PBEsol-1/2 predicts that orthorhombic disilver chromate (at the r2SCAN geometry) has a theoretical smallest direct band-gap energy Eg,dir of 2.06 eV.
HSE06 hybrid DFT predicts that Al1 Bi1 Cd1 Te1 (R3m) has a theoretical smallest direct band-gap energy Eg,dir of 0.58 eV.
HSE06 hybrid DFT predicts that KOCN (Ima2) has a theoretical smallest direct band-gap energy Eg,dir of 6.47 eV and a theoretical band gap in the presence of spin-orbit coupling of 6.36 eV.
HSE06 hybrid DFT predicts that Br8 K1 Pu1 Sn2 (P2/m) has a theoretical smallest direct band-gap energy Eg,dir of 2.78 eV.
HSE06 hybrid DFT predicts that Cr1 Ho3 O6 (R-3) (remark: 4f levels left out) has a theoretical smallest direct band-gap energy Eg,dir of 5.07 eV.
r2SCAN+rVV10 predicts that As1 K1 P2 S6 (P2_1) has a theoretical smallest direct band-gap energy Eg,dir of 2.49 eV.
HSE06 hybrid DFT gives As1 Cd2 In1 S2 (Imm2) a theoretical smallest direct band-gap energy Eg,dir of 1.25 eV, a theoretical band gap in the presence of spin-orbit coupling of 1.23 eV, a mass density of 4.98 g cm⁻³ and an E_hull (compound itself excluded from the hull) of 34 meV per atom.
HSE06 hybrid DFT gives Li1 Pa1 Pd1 S3 (Cmcm) a theoretical smallest direct band-gap energy Eg,dir of 1.83 eV, a theoretical band gap in the presence of spin-orbit coupling of 1.45 eV and a theoretical min. direct gap (incl. SOC) of 1.69 eV.
HSE06 hybrid DFT predicts that RbReO4 (rubidium perrhenate) (I4_1/a) has a theoretical smallest direct band-gap energy Eg,dir of 5.82 eV, a theoretical band gap in the presence of spin-orbit coupling of 5.78 eV and a theoretical min. direct gap (incl. SOC) of 5.78 eV.
HSE06 hybrid DFT gives ScCm(BO3)2 (R-3) a theoretical smallest direct band-gap energy Eg,dir of 5.99 eV and a theoretical band gap in the presence of spin-orbit coupling of 5.57 eV.
r2SCAN+rVV10 gives C19H14Cl2O3 (P2_1) a theoretical smallest direct band-gap energy Eg,dir of 3.50 eV.
HSE06 hybrid DFT gives O4 Pd3 Sr1 (Pm-3n) a theoretical smallest direct band-gap energy Eg,dir of 0.31 eV. Experimentally, O4 Pd3 Sr1 (Pm-3n) has a band gap of 0.22 eV (cubic NaPt3O4-type, ceramic, transport measurements).
r2SCAN meta-GGA predicts that Ag2 O4 Ru1 (Pnma) has a theoretical smallest direct band-gap energy Eg,dir of 0.63 eV.
r2SCAN+U predicts that La2ZnMnO6 (P21/c) has a theoretical smallest direct band-gap energy Eg,dir of 2.47 eV.
HSE06 hybrid DFT predicts that CsTlSiSe3 (P-1) has a theoretical smallest direct band-gap energy Eg,dir of 2.88 eV, a theoretical band gap in the presence of spin-orbit coupling of 2.56 eV and a theoretical min. direct gap (incl. SOC) of 2.75 eV.
HSE06 hybrid DFT gives RhBr2Cl (Fddd) a theoretical smallest direct band-gap energy Eg,dir of 2.95 eV and a theoretical band gap in the presence of spin-orbit coupling of 2.83 eV.